r2SCAN+U predicts that Mo2FeCuO8 (#15) has an incompressibility of 55 GPa.

r2SCAN meta-GGA predicts that Ir2SnSb (Pmc21) has a mean Bader atomic volume of iridium of 20.6 Å3, a mean Bader atomic volume of tin of 16.5 Å3 and a mean Bader atomic volume of antimony of 18.4 Å3.

r2SCAN meta-GGA gives BaTeO4 (#14) (at 300 K) a frequency at which the normalised accumulated lattice thermal conductivity reaches 50% of 46 cm^-1 and a frequency at which the normalised accumulated lattice thermal conductivity reaches 90% of 307 cm^-1.

r2SCAN meta-GGA gives MoTiAs4 (#8) an absorption cross section per particle volume (C_abs/V) for a small sphere immersed in water, 400 to 700 nm of 7.5 μm²/μm³ and an absorption cross section per particle volume (C_abs/V) for a small sphere immersed in water, 700 to 1350 nm of 2.4 μm²/μm³.

r2SCAN meta-GGA predicts that Cs2Se2O7 (#1) has a volume of 21.5 Å^3/atom.

r2SCAN + spin-orbit coupling predicts that positive charge carriers (holes) in ZnLa6Ge2S14 (#143) has a maximum PF/τ at 300 K of 4.8 ×10¹⁰ W/(m K² s), a maximum PF/τ at 600 K of 12 ×10¹⁰ W/(m K² s) and a maximum PF/τ at 900 K of 17 ×10¹⁰ W/(m K² s).

r2SCAN meta-GGA gives Ba3Au/alumina (remark: a learned potential made the glass) a metal work function after separation from the dielectric of 2.29 eV.

r2SCAN meta-GGA predicts that AlMgSr2 (#123) has an unscreened intraband plasma energy of 4.13 eV, a lowest principal unscreened plasma frequency of 3.57 eV, a lowest bulk plasmon energy of 9.84 eV, a plasmonic quality factor −ε1/ε2 at 633 nm of 0.56, a solar absorptivity of the opaque material of 35 % and a luminous transmittance T_lum for a 10 nm thin film of 37 %.

r2SCAN meta-GGA gives Li3Ag2NpS6 (C2/m) a 4d orbital population per Ag atom (occupied states) of 9.7, a silver 4d band centre (filled states only, Fermi level at zero) of -3.94 eV, a 6d orbital population per Np atom (occupied states) of 2.7, a 5f orbital population per Np atom (occupied states) of 4.0, a neptunium 5f band centre (filled states only, Fermi level at zero) of -1.67 eV and a 3p orbital population per S atom (occupied states) of 4.7.

r2SCAN meta-GGA gives IrMnCrSi (#216) a Fermi-level density of states g(EF) in the presence of SOC of 0.37 per eV per atom and an atomisation energy per atom including spin-orbit effects of 4.90 eV atom⁻¹.

r2SCAN+rVV10 predicts that Sc2OsSn (Fm-3m) has a volume of 18.7 Å^3/atom.

r2SCAN meta-GGA predicts that K2GeSe3 (#2) has an incompressibility of 15 GPa.

SevenNet-l3i5 (machine-learned potential) gives Sn2CdMgSb4 (#82) (remark: without LO-TO splitting) an ω_max(Γ) of 242 cm^-1.

r2SCAN meta-GGA predicts that ZrCaNa2O4 (#10) has a mh* along b of 0.82 m_e, a mh* along a of 1.8 m_e and an effective mass of holes along c* of 30 m_e.

r2SCAN meta-GGA predicts that Zn2AuZr3 (#123) has a single-crystal elastic constant C11 of 144 GPa, a single-crystal elastic constant C12 of 104 GPa, a single-crystal elastic constant C13 of 116 GPa, a single-crystal elastic constant C33 of 143 GPa, a single-crystal elastic constant C44 of 59.4 GPa and a single-crystal elastic constant C66 of 49.7 GPa.

r2SCAN meta-GGA gives Ti3ZnC (C2/m) a zinc electric field gradient (Vzz) of -2.89 ×10²¹ V/m², a ηQ(Zn) of 0.55, an absolute value of eQV_zz/h at the zinc nucleus of 8.54 MHz, a highest nuclear quadrupole resonance frequency of zinc of 2.43 MHz, a carbon electric field gradient (Vzz) of 0.74 ×10²¹ V/m² and a ηQ(C) of 0.52.

HSE06 hybrid DFT predicts that the (100) surface of LuScO3 (Pnma) (11.3 Å film) has an E_surf of 1.39 J m⁻².

r2SCAN meta-GGA predicts that Ir2Sr3O7 (#13) has a 5d orbital population per Ir atom (occupied states) of 6.7, an occupied Ir 5d band center relative to the valence band maximum of -3.72 eV, a 2p orbital population per O atom (occupied states) of 5.1 and an occupied O 2p band center relative to the valence band maximum of -4.09 eV.

r2SCAN+rVV10 gives C15H18N4O3 (#4) a volume of 8.7 Å^3/atom.

r2SCAN meta-GGA gives Pt3RhGe4 (#6) a Fermi-level density of states g(EF) in the presence of SOC of 0.28 per eV per atom.

HSE06 hybrid DFT gives the (110) surface of parakeldyshite (Na2ZrSi2O7) (P-1) (ending in O over Na, from the bulk band edges) a surface electron affinity of 0.70 eV.

r2SCAN+rVV10 predicts that C17H20N2O (#1) has a 2p orbital population per C atom (occupied states) of 2.8, an occupied C 2p band center relative to the valence band maximum of -4.87 eV, a 1s orbital population per H atom (occupied states) of 0.7, an occupied H 1s band center relative to the valence band maximum of -5.42 eV, a 2p orbital population per O atom (occupied states) of 4.7 and an occupied O 2p band center relative to the valence band maximum of -3.13 eV.

r2SCAN meta-GGA predicts that WP4 (C2/c) has a formation energy per atom of -0.30 eV atom⁻¹.

PET-OMAD-S (machine-learned potential) gives 8H-SiC (+3% uniaxial strain along [1-100]) a volume of 10.6 Å^3/atom. Experimentally, unstrained SiC (8-layer polytype, P63mc) has a volume of 10.34 Å³/atom (diffraction).